Calculated properties

- Zr2SbSe2 (space group R-3m): r2SCAN+rVV10 E_hull 140 meV atom⁻¹, cohesion energy 5.21 eV atom⁻¹, total density of states (TDOS) at E_F 0.54 per eV per atom, bare linear specific-heat coefficient γ_b 6.35 mJ/(mol K²), volumetric mass density 6.03 g/cm^3, SOC-corrected formation energy -1.179 eV atom⁻¹
- La2InBi (space group Cmcm, No. 63): r2SCAN+rVV10 E_hull 43 meV atom⁻¹, cohesion energy 4.35 eV atom⁻¹, total density of states (TDOS) at E_F 0.42 per eV per atom, bare linear specific-heat coefficient γ_b 3.92 mJ/(mol K²), volumetric mass density 7.14 g/cm^3, SOC-corrected formation energy -0.940 eV atom⁻¹
- EuMn2O3 (space group P-3m1, No. 164): r2SCAN+U E_hull 100 meV atom⁻¹, total density of states (TDOS) at E_F 0.22 per eV per atom, bare linear specific-heat coefficient γ_b 3.06 mJ/(mol K²), volumetric mass density 6.86 g/cm^3
- HfZrAg6 (space group Pmm2, No. 25): r²SCAN E_hull 60 meV atom⁻¹, cohesion energy 3.66 eV atom⁻¹, total density of states (TDOS) at E_F 0.59 per eV per atom, bare linear specific-heat coefficient γ_b 11.20 mJ/(mol K²), volumetric mass density 10.52 g/cm^3, SOC-corrected formation energy -0.001 eV atom⁻¹
- MoCr4Ir (space group F-43m, No. 216): r²SCAN E_hull 268 meV atom⁻¹, cohesion energy 4.30 eV atom⁻¹, total density of states (TDOS) at E_F 0.91 per eV per atom, bare linear specific-heat coefficient γ_b 12.78 mJ/(mol K²), volumetric mass density 10.98 g/cm^3, SOC-corrected formation energy 0.150 eV atom⁻¹
- Li2PuZr2S6 (space group C2/m, No. 12): r²SCAN E_hull 46 meV atom⁻¹, cohesion energy 5.04 eV atom⁻¹, total density of states (TDOS) at E_F 0.32 per eV per atom, bare linear specific-heat coefficient γ_b 8.4 mJ/(mol K²), volumetric mass density 4.57 g/cm^3, SOC-corrected formation energy -1.810 eV atom⁻¹
- V5MoCr6 (space group Cmmm, No. 65): r²SCAN E_hull 66 meV atom⁻¹, cohesion energy 4.13 eV atom⁻¹, total density of states (TDOS) at E_F 0.85 per eV per atom, bare linear specific-heat coefficient γ_b 24.1 mJ/(mol K²), volumetric mass density 7.10 g/cm^3
- MgScIrPt (space group F-43m, No. 216): GGA-PBEsol lowest Γ-point phonon frequency excluding acoustic modes (imaginary reported as negative) 123.1 cm^-1, directionally averaged linear coefficient of thermal expansion (CTE) at 300 K 10.26 ppm/°C, thermodynamic Grüneisen parameter γ_th at 300 K 1.991, isobaric heat capacity at 300 K 94.76 J/(mol K), absolute entropy at 298.15 K 130.24 J/(mol K)
- Ge50As12Te38 glass: r2SCAN+rVV10 (remark: a learned potential made the glass) vibrational entropy (300 K) 5.11 k_B per atom, ZPE 23.9 meV atom⁻¹
- Ta2Se (space group P4/nmm, No. 129): r2SCAN+rVV10 average atomic volume at 300 K 19.05 Å^3/atom, density at 300 K 12.81 g/cm^3, bulk modulus without zero-point or thermal effects 64 GPa, Cp at 300 K 73.5 J/(mol K), specific heat c at T = 300 K 0.167 J/(g K), electronic specific heat C_el 1.2 J/(mol K) [measured: volume 18.67 Å³/atom (diffraction)]
- LaPt2Si2 (space group P21/c, No. 14): r²SCAN E_hull 0.0 meV atom⁻¹, cohesion energy 6.12 eV atom⁻¹, total density of states (TDOS) at E_F 0.37 per eV per atom, bare linear specific-heat coefficient γ_b 4.35 mJ/(mol K²), volumetric mass density 10.58 g/cm^3, SOC-corrected formation energy -1.179 eV atom⁻¹
- KAuO (space group I4/mmm, No. 139): r²SCAN constant-volume heat capacity at 50 K 26.4 J/(mol K), constant-volume heat capacity at 100 K 44.4 J/(mol K), constant-volume heat capacity at 200 K 59.4 J/(mol K), constant-volume heat capacity at 298 K 66.0 J/(mol K), constant-volume heat capacity at 600 K 72.3 J/(mol K), constant-volume heat capacity at 1000 K 73.8 J/(mol K)
- LaScNi2Sn2 (space group P-3m1, No. 164): PBEsol+DMFT Sommerfeld constant 7.572 mJ/(mol K²)
- Sr3Mn2FeO9 (space group P-3m1): r2SCAN+U E_hull 29 meV atom⁻¹, total density of states (TDOS) at E_F 0.22 per eV per atom, bare linear specific-heat coefficient γ_b 7.8 mJ/(mol K²), volumetric mass density 5.54 g/cm^3
- Y2Co2Sn (space group P2/m): PBEsol+DMFT Sommerfeld constant 25.620 mJ/(mol K²)
- K2Li(NH2)3 (space group P42/m): r²SCAN constant-volume heat capacity at 50 K 41 J/(mol K), constant-volume heat capacity at 100 K 95 J/(mol K), constant-volume heat capacity at 200 K 160 J/(mol K), constant-volume heat capacity at 298 K 190 J/(mol K), constant-volume heat capacity at 600 K 224 J/(mol K), constant-volume heat capacity at 1000 K 246 J/(mol K)
- Ba2Pt3InGa4 (space group P-4m2, No. 115): r²SCAN E_hull 62 meV atom⁻¹, cohesion energy 4.25 eV atom⁻¹, total density of states (TDOS) at E_F 0.58 per eV per atom, bare linear specific-heat coefficient γ_b 13.6 mJ/(mol K²), volumetric mass density 9.48 g/cm^3, SOC-corrected formation energy -0.744 eV atom⁻¹
- Be3N2 (space group P63/mmc): r²SCAN absolute entropy at 298.15 K 38.990 J/(mol K) [measured: Be3N2 (Ia-3): standard entropy 34.4 J/(mol K) (powder, 298.15 K, adiabatic calorimetry)]
- NiAuIn (space group Imma), +1% uniaxial strain along [010]: PBEsol+DMFT Sommerfeld constant 3.528 mJ/(mol K²)
- Y3Sc2Cu3 (space group Immm, No. 71): r²SCAN E_hull 45 meV atom⁻¹, cohesion energy 4.17 eV atom⁻¹, total density of states (TDOS) at E_F 0.85 per eV per atom, bare linear specific-heat coefficient γ_b 16.00 mJ/(mol K²), volumetric mass density 5.22 g/cm^3
- amorphous Hf74La17Si9 oxynitride with 30% N: r2SCAN+rVV10 (remark: a learned potential made the glass) vibrational entropy (300 K) 2.54 k_B per atom, ZPE 68.0 meV atom⁻¹
- AuZnSb (space group F-43m, No. 216): r²SCAN E_hull 79 meV atom⁻¹, cohesion energy 2.56 eV atom⁻¹, total density of states (TDOS) at E_F 0.24 per eV per atom, bare linear specific-heat coefficient γ_b 1.71 mJ/(mol K²), volumetric mass density 9.80 g/cm^3, SOC-corrected formation energy -0.093 eV atom⁻¹
- Ti3Pt2PdGa2Al (space group Amm2, No. 38): PBEsol+DMFT Sommerfeld constant 12.924 mJ/(mol K²)
- NbPt6Ag (space group P4/mmm, No. 123): r²SCAN E_hull 0.0 meV atom⁻¹, cohesion energy 5.85 eV atom⁻¹, total density of states (TDOS) at E_F 0.77 per eV per atom, bare linear specific-heat coefficient γ_b 14.40 mJ/(mol K²), volumetric mass density 18.22 g/cm^3, SOC-corrected formation energy -0.405 eV atom⁻¹
- Cr4CP3 (space group C2, No. 5): PBEsol+DMFT Sommerfeld constant 18.040 mJ/(mol K²)
- LaNi (space group Cmcm, No. 63): r²SCAN constant-volume heat capacity at 50 K 29.8 J/(mol K), constant-volume heat capacity at 100 K 43.2 J/(mol K), constant-volume heat capacity at 200 K 48.0 J/(mol K), constant-volume heat capacity at 298 K 49.0 J/(mol K), constant-volume heat capacity at 600 K 49.6 J/(mol K), constant-volume heat capacity at 1000 K 49.8 J/(mol K)
- Hf2Zn3In (space group Fmmm): r²SCAN E_hull 31 meV atom⁻¹, cohesion energy 3.50 eV atom⁻¹, total density of states (TDOS) at E_F 0.41 per eV per atom, bare linear specific-heat coefficient γ_b 5.76 mJ/(mol K²), volumetric mass density 10.4 g/cm^3, SOC-corrected formation energy -0.248 eV atom⁻¹
- Rb2(N3)I (space group P4/mbm): r2SCAN+rVV10 constant-volume heat capacity at 50 K 66.6 J/(mol K), constant-volume heat capacity at 100 K 97.2 J/(mol K), constant-volume heat capacity at 200 K 114.0 J/(mol K), constant-volume heat capacity at 298 K 121.8 J/(mol K), constant-volume heat capacity at 600 K 134.4 J/(mol K), constant-volume heat capacity at 1000 K 141.6 J/(mol K)
- Mg3Ir2In3 (space group P-62m, No. 189): r²SCAN E_hull 84 meV atom⁻¹, cohesion energy 3.60 eV atom⁻¹, total density of states (TDOS) at E_F 0.37 per eV per atom, bare linear specific-heat coefficient γ_b 7.04 mJ/(mol K²), volumetric mass density 8.82 g/cm^3, SOC-corrected formation energy -0.262 eV atom⁻¹
- Rb2PbTh2Te6 (space group C2/m, No. 12): r2SCAN+rVV10 constant-volume heat capacity at 50 K 174 J/(mol K), constant-volume heat capacity at 100 K 240 J/(mol K), constant-volume heat capacity at 200 K 265 J/(mol K), constant-volume heat capacity at 298 K 271 J/(mol K), constant-volume heat capacity at 600 K 273 J/(mol K), constant-volume heat capacity at 1000 K 274 J/(mol K)
- Sr2IrCuC (space group P4/mmm): r²SCAN E_hull 95 meV atom⁻¹, cohesion energy 4.57 eV atom⁻¹, total density of states (TDOS) at E_F 0.35 per eV per atom, bare linear specific-heat coefficient γ_b 4.10 mJ/(mol K²), volumetric mass density 6.44 g/cm^3, SOC-corrected formation energy -0.127 eV atom⁻¹
- K2MnSb2Se6 (space group C2/m, No. 12): r2SCAN+rVV10 E_hull 65 meV atom⁻¹, cohesion energy 3.18 eV atom⁻¹, total density of states (TDOS) at E_F 0.46 per eV per atom, bare linear specific-heat coefficient γ_b 12.0 mJ/(mol K²), volumetric mass density 4.48 g/cm^3, SOC-corrected formation energy -0.709 eV atom⁻¹